hexagonal ordered Ba<sub>0.25</sub>Ca<sub>0.75</sub>Te (P6<sub>3</sub>/mmc) by HSE06 hybrid DFT => theoretical least direct gap 3.07 eV, theoretical band gap with spin-orbit coupling 1.88 eV, theoretical least direct gap with spin-orbit coupling 2.85 eV
tetragonal BiAu<sub>6</sub>Sc (P4/mmm) by SevenNet-l3i5 (machine-learned potential) (remark: doubtful: it relaxed to a cell whose proportions differ from the given one's by over 8%; without LO-TO splitting) => top optical phonon 192 cm-1
orthorhombic InBaP (Pnma) by r2SCAN+rVV10 => elastic constant (C44) 27.7 GPa, elastic constant (C55) 30.7 GPa, elastic constant (C66) 31.3 GPa
orthorhombic Hf<sub>2</sub>N<sub>2</sub>S (Immm), H<sub>i</sub> by HSE06 hybrid DFT => transition level above valence band (+1/-1) 2.13 eV, transition level below conduction band (+1/-1) 1.07 eV
tetragonal Ir<sub>4</sub>TiCa<sub>2</sub>Ge<sub>3</sub> (P-4m2) by r2SCAN meta-GGA => resistivity times mean free path along worst axis 69.4 ×10⁻¹⁶ Ω m²
triclinic C<sub>20</sub>H<sub>16</sub>N<sub>4</sub>O<sub>16</sub>Pr<sub>2</sub> (P-1) by r2SCAN+rVV10 => electrons per atom (filled shells, N 2p) 3.7, band centre from the valence band top (filled shells, N 2p) -4.86 eV, electrons per atom (filled shells, H 1s) 0.5, band centre from the valence band top (filled shells, H 1s) -6.53 eV, electrons per atom (filled shells, Pr 5d) 1.2, band centre from the valence band top (filled shells, Pr 5d) -3.88 eV
tetragonal MoZrGe<sub>2</sub>Sb<sub>2</sub> (P4mm) by DFT (PBEsol) => lowest optical phonon at the zone centre (negative if imaginary) 95.30 cm⁻¹, resistivity from phonons at 300 K (in the basal plane) 71.40 μΩ cm, resistivity from phonons at 300 K (along c) 51.38 μΩ cm, electron-phonon coupling constant λ 0.285, electrons' mean free path at 300 K 7.098 nm
monoclinic W<sub>2</sub>ScYC<sub>3</sub> (Cm) by r2SCAN meta-GGA => theoretical band gap 0.00 eV
Zn4SSeTe2 (Amm2) by OFR2 => mean electron mass 0.13 m_e
CdGaSbSe (R3m) by HSE06 with spin–orbit coupling => undoped conductivity over relaxation time (a, 600 K) 0.0016 ×10¹⁸ per Ω m s, undoped conductivity over relaxation time (a, 900 K) 0.031 ×10¹⁸ per Ω m s, undoped conductivity over relaxation time (c, 600 K) 0.0012 ×10¹⁸ per Ω m s, undoped conductivity over relaxation time (c, 900 K) 0.026 ×10¹⁸ per Ω m s
trigonal Al<sub>2</sub>YInN<sub>4</sub> (P3m1), (0001) in-plane biaxial strain of +3% by HSE06 hybrid DFT => theoretical band gap 2.40 eV
orthorhombic PrSiAs<sub>3</sub> (Pna2<sub>1</sub>) by r2SCAN meta-GGA => energy of formation -0.75 eV/atom
tetragonal ScBaLiAs<sub>2</sub> (I-4m2), lattice fixed to that of LiBaScP<sub>2</sub> by r2SCAN0 => theoretical smallest direct gap 2.308 eV
Ra3SiO (Pnma), (120) surface by r2SCAN+rVV10 => surface energy 0.62 J/m2
rock-salt BiPr by r2SCAN with spin–orbit coupling (remark: The undoped crystal's own electrons and holes change the coefficient by 10 μV/K or more up to 10²⁰ per cm³ at 300 K, up to 10²¹ at 600 K and up to 10²¹ at 900 K, and the second set's often at heavier doping and lower temperature too. Those values, of which some even have their sign reversed, hang on the overlap, and on giving electrons and holes the same relaxation time. r2SCAN can close a real gap. In the DFT code and without spin-orbit coupling, HSE06 gives these bands no gap) => undoped Seebeck coefficient (300 K) -13 μV/K, undoped Seebeck coefficient (600 K) -23 μV/K, undoped Seebeck coefficient (900 K) -27 μV/K
monoclinic C<sub>8</sub>H<sub>12</sub>Br<sub>4</sub> (P2<sub>1</sub>/c) by r2SCAN+rVV10 => volume 11.7 Å³/atom; vs expt.: volume = 12.15 Å³/atom (143 K, diffraction)